At the GGA-PBEsol level, CsAuZnTe2 (Cmme) shows a volume of 33.4 Å³ per atom. At the r2SCAN+rVV10 level, ThSe$_{2}$Br$_{2}$ (C2/m) shows a volume of 32.3 Å³ per atom. At the r²SCAN level, Ta8Ge (I4/mmm) shows a volume of 17.7 Å³ per atom. At the GGA-PBEsol level, InP (indium(III) phosphide) (I4/m) (P = 0.5 GPa) shows a volume of 21.0 Å³ per atom. In the lab, InP (F-43m) at ambient pressure shows a volume of 25.27 Å³/atom (diffraction). According to r2SCAN+U, Mg$_{2}$TaMoO$_{6}$ (R3) has a volume of 11.1 Å³ per atom. According to GGA-PBEsol, TaAs$_{2}$BiO$_{10}$ (Fmm2) (P = 8 GPa) has a volume of 11.2 Å³ per atom. According to r²SCAN, SrAlF$_{6}$ (Fm$\bar{3}$m) has a volume of 18.6 Å³ per atom. According to r²SCAN, Er$_{2}$LuC$_{2}$ (P$\bar{3}$m1) has a volume of 19.7 Å³ per atom. According to MACE-MPA-0 (machine-learned potential), cubic antiperovskite Ca$_{3}$GeO (Pm$\bar{3}$m) (P = 4 GPa) has a volume of 20.6 Å³ per atom. As measured, Ca3GeO (Pm-3m) at ambient pressure has a volume of 21.14 Å³/atom (diffraction). According to rev-vdW-DF2, GeAs$_{2}$Te$_{4}$ (P6$_{3}$mc) has a volume of 28.3 Å³ per atom. According to r2SCAN+rVV10, Sc$_{5}$Te$_{2}$ (Cmcm) has a volume of 22.8 Å³ per atom. According to r2SCAN+rVV10, Hg$_{2}$AlSbCl$_{4}$ (Pbcn) has a volume of 28.9 Å³ per atom. In experiments on it, the volume is 28.80 Å³/atom (293 K, diffraction).